Computed values

Formula & Symmetry & System & Theory & Result & measured \\
\hline
AlLa2Si2 & No. 71 & - & PBEsol & D_calc 5.28 g/cm^3; total DOS at the Fermi energy 0.86 per eV per atom & - \\
CdBiSe2I & No. 12 & - & r²SCAN+rVV10 & V/N 29.1 Å^3/atom & volume = 29.18 Å³/atom (293 K, diffraction) \\
zinc blende AlSb & - & [110] axis strained by +3%, remaining dimensions unchanged & GW (G0W0 from PBE) & calculated band-gap energy 1.50 eV & unstrained AlSb (zincblende, F-43m): band gap = 1.58 eV (300 K) \\
Sr3NSb & No. 221 & at the lattice parameters of Ca3NSb & RPBE & calculated band-gap energy 0.00 eV & - \\
Lu2Se2ClF & Cmcm & - & rev-vdW-DF2 & calculated lowest direct bandgap 2.44 eV & - \\
Cr2FeO7 & No. 5 & - & PBE+U & V/N 14.5 Å^3/atom & - \\
La3Sr & No. 221 & - & LDA & near-Fermi-level density of states (DOS, window half-width ≈ 0.4 eV) 1.523 states/eV per atom; VRH shear modulus G 15.56 GPa; polycrystalline Young's modulus (Hill) 38.83 GPa; ω_max(Γ) of the simulation cell 114.1 1/cm; mixing enthalpy (reference states: Sr and La, both in space group Fm-3m) 124.2 meV/atom; Poisson's ratio νH in the Hill approximation 0.248 & - \\
lime (CaO) & - & - & LDA & bulk elastic modulus 129 GPa & bulk modulus = 113 GPa (lime, 298 K) \\